r2SCAN gives CoU2S5 (C2/c) an electrons per atom (filled shells, Co 3d) of 7.7, a band centre from the Fermi level (filled shells, Co 3d) of -1.81 eV, an electrons per atom (filled shells, U 6d) of 2.4, an electrons per atom (filled shells, U 5f) of 2.9, a band centre from the Fermi level (filled shells, U 5f) of -1.07 eV and an electrons per atom (filled shells, S 3p) of 4.4.

r2SCAN+rVV10 predicts that SrCa2N (R-3m) has a permittivity at 633 nm (ε1) of -2.6 and a permittivity at 633 nm (ε2) of 6.2.

PET-OMat-S (machine-learned potential) predicts that KWOsO6 (P312) has a shear modulus (Hill average) of 23.45 GPa, a Young's modulus (Hill average) of 60.02 GPa, an elastic constant C11 of 155.2 GPa, an elastic constant C12 of 78.35 GPa, an elastic constant C13 of 17.68 GPa and an elastic constant C33 of 28.88 GPa.

r2SCAN+rVV10 gives Fm-3m Au(110) on Pnma BaCu2Se2(101) (remark: this method failed a lab check: work of separation) a work of separation of 1.44 J/m².

HSE06 predicts that NbPt3 (P63/mmc) has a bulk modulus of 280 GPa.

r2SCAN gives CaSc2Pd9 (P4/mmm) an absorption of a small sphere in water (400 to 700 nm) of 12 μm²/μm³ and an absorption of a small sphere in water (700 to 1350 nm) of 6.3 μm²/μm³.

HSE06 gives Ru3Se8 (R-3) a sizes of the largest moments within atomic spheres (Ru) of 0.49 μB.

EAM (force field) gives AuBe5-type ZrNi5 (F-43m) a volume of 12.2 Å³/atom.

MS2 gives GaAs a volume of 23.0 Å³/atom. As measured, it has a volume of 22.59 Å³/atom (diffraction).

r2SCAN+rVV10 predicts that Ba5P2OSe (Cmc21) has an electrons per atom (filled shells, Ba 5p) of 5.9, a band centre from the valence band top (filled shells, Ba 5p) of -13.15 eV, an electrons per atom (filled shells, P 3p) of 4.9, a band centre from the valence band top (filled shells, P 3p) of -0.84 eV, an electrons per atom (filled shells, O 2p) of 5.2 and a band centre from the valence band top (filled shells, O 2p) of -2.84 eV.

r2SCAN+rVV10 predicts that Ag2SnTe2 (C2/c) has a mean electron effective mass of 0.22 m_e.

r2SCAN+SOC predicts that conduction electrons in ordered In0.5Ga0.5O (R-3m) (remark: The undoped crystal's own electrons and holes change the coefficient by 10 μV/K or more up to 10²⁰ per cm³ at 300 K, up to 10²⁰ at 600 K and up to 10²⁰ at 900 K, and the second set's often at heavier doping and lower temperature too. Those values, of which some even have their sign reversed, hang on the overlap, and on giving electrons and holes the same relaxation time. r2SCAN can close a real gap. HSE06 gives these bands a gap of 0.05 eV) has a Seebeck coefficient at 600 K (doping 1e+18 per cm³) of 44 μV/K, a Seebeck coefficient at 600 K (doping 1e+19 per cm³) of 39 μV/K, a Seebeck coefficient at 600 K (doping 1e+20 per cm³) of -25 μV/K and a Seebeck coefficient at 600 K (doping 1e+21 per cm³) of -76 μV/K.

r2SCAN predicts that Li4PbSnO6 (C2) (remark: without LO-TO splitting) has a highest zone-center phonon frequency of 572 cm-1.

HSE06+SOC predicts that the junction between In0.75Ga0.25As0.3125P0.6875 and Ga0.0625In0.9375P, pseudomorphic on GaAs(110) has an electron barrier from the first layer into the second of 0.050 eV, a hole barrier from the first layer into the second of 0.146 eV, a calculated first layer's gap of 1.226 eV and a calculated second layer's gap of 1.421 eV.

r2SCANh gives CdGe4Te4Se (P3m1) a volume of 28.2 Å³/atom.

r2SCAN+rVV10 gives the 121Sb Mössbauer parameters of Ba2MgAu3Sb4 (P-4m2) a mean isomer shift against InSb of -0.38 mm/s.

r2SCAN predicts that Sc7Ir2Te2 (Imm2) has a nearest neighbours (Sc–Ir) of 2.66 Å and a nearest neighbours (Sc–Te) of 2.92 Å.

r2SCAN gives LaCo2Ru (R3m) a net magnetic moment of 0.00 μB/atom.

HSE06+BSE gives Mg2RuH6 (Fm-3m) a refractive index at 589 nm with excitons of 2.408.

r2SCAN with HSE06 band edges gives a film of zirconium on amorphous zirconia (remark: a learned potential made the glass; doubtful) a hole barrier of 4.251 eV.

BEEF-vdW gives magnesium replacing zinc (Mg_{Zn}) in Ir3ZnGa2 (P4/mmm) (1 out of 4) (remark: doubtful: it includes the strain energy of another functional's geometry) a substitution energy of -0.62 eV.

r2SCAN predicts that Sc3Ni6Si2 (Im-3m) has a shear modulus of 86.1 GPa, a Young's modulus of 216 GPa, a Poisson ratio of 0.26, a density of 6.04 g/cm³, a hydrostatic bulk modulus of 149 GPa and a universal anisotropy index of 0.34.

HSE06+SOC predicts that HfGeTe (P4/nmm) has a undoped Seebeck coefficient with scattering by density of states (900 K) of 16 μV/K.

HSE06 predicts that Mo3Rh2Cu3 (P-4m2) has a formation energy of 0.10 eV/atom.

r2SCAN predicts that Ba2ZnF7 (C2/c) has a net magnetic moment of 0.10 μB/atom.

r2SCAN gives LiAgP2 (Cc) (remark: doubtful: it includes the strain energy of another functional's geometry) a formation energy of -0.26 eV/atom.

r2SCAN predicts that Dy2Ru3Ga9 (Cmcm) has a formation energy of -0.59 eV/atom.

r2SCAN predicts that sillenite-type Bi12GeO20 has a rms displacement along one axis at 0 K (Bi) of 0.033 Å, a rms displacement along one axis at 0 K (Ge) of 0.038 Å and a rms displacement along one axis at 0 K (O) of 0.063 Å.

r2SCAN predicts that Rh2O3(II)-type In2O3 has an elastic constant (C44) of 64.0 GPa, an elastic constant (C55) of 78.6 GPa and an elastic constant (C66) of 82.8 GPa.

r2SCAN+SOC predicts that conduction electrons in BaGa2Sb2O7 (R32) has a Seebeck coefficient at 300 K (doping 1e+18 per cm³) of -611 μV/K, a Seebeck coefficient at 300 K (doping 1e+19 per cm³) of -413 μV/K, a Seebeck coefficient at 300 K (doping 1e+20 per cm³) of -216 μV/K and a Seebeck coefficient at 300 K (doping 1e+21 per cm³) of -47 μV/K.

r2SCAN predicts that the 99Ru Mössbauer spectrum of La2RuIn8 (P4/mmm) has an isomer shift against Ru metal (Ru) of -0.60 mm/s, a quadrupole coupling (Ru) of -0.11 mm/s, a field gradient Vzz (Ru) of -1.43 ×10²¹ V/m² and a field gradient's asymmetry (Ru) of 0.00.

PBEsol predicts that Ac2O3 (P-3m1) ((0001)-plane biaxial strain: -1%) has a mean electron effective mass of 0.31 m_e.